{"formula": "Pd3Pt", "sg": "Pmm2, no. 25", "xc": "r2SCAN", "magnetization [T]": 0.31, "spin polarization ratio at the Fermi level [%]": -56}
{"formula": "AlFe14V", "sg": "Cmmm, no. 65", "xc": "r2SCAN", "magnetization [T]": 2.06, "spin polarization ratio at the Fermi level [%]": -23}
{"formula": "AgInCr4S8", "sg": "F-43m", "xc": "r2SCAN", "magnetization [T]": 0.52}
{"formula": "quaternary Heusler CoMnNiSn", "sg": "F-43m, no. 216", "xc": "r2SCAN", "magnetization [T]": 1.26, "spin polarization ratio at the Fermi level [%]": 40, "experimental value": "saturation moment per atom 1.2 μB (5 K, magnetisation isotherm to 50 kOe)"}
{"formula": "BaF8Li2Np", "sg": "C2, no. 5", "xc": "r2SCAN+U", "magnetization [T]": 0.21}
{"formula": "Na3In3RhO8", "sg": "R-3m", "xc": "r2SCAN", "magnetization [T]": 0.060}
{"formula": "Nb4Sn2V", "sg": "R-3m, no. 166", "xc": "r2SCAN", "magnetization [T]": 0.12, "spin polarization ratio at the Fermi level [%]": 38}
{"formula": "BaCa4Ag2", "sg": "P21/m", "xc": "r2SCAN", "magnetization [T]": 0.012, "spin polarization ratio at the Fermi level [%]": 7}
{"formula": "Ge6Os7U4", "sg": "Im-3m, no. 229", "xc": "r2SCAN", "magnetization [T]": 0.29, "spin polarization ratio at the Fermi level [%]": 63}
{"formula": "Bi3Th5", "sg": "P63/mcm, no. 193", "xc": "r2SCAN+rVV10", "magnetization [T]": 0.057, "spin polarization ratio at the Fermi level [%]": 30}
{"formula": "RhSc8", "sg": "I4/mmm, no. 139", "xc": "r2SCAN", "magnetization [T]": 0.027, "spin polarization ratio at the Fermi level [%]": 0.0}
{"formula": "Cu6F11MgO", "sg": "P1, no. 1", "xc": "r2SCAN", "magnetization [T]": 0.16, "spin polarization ratio at the Fermi level [%]": -100}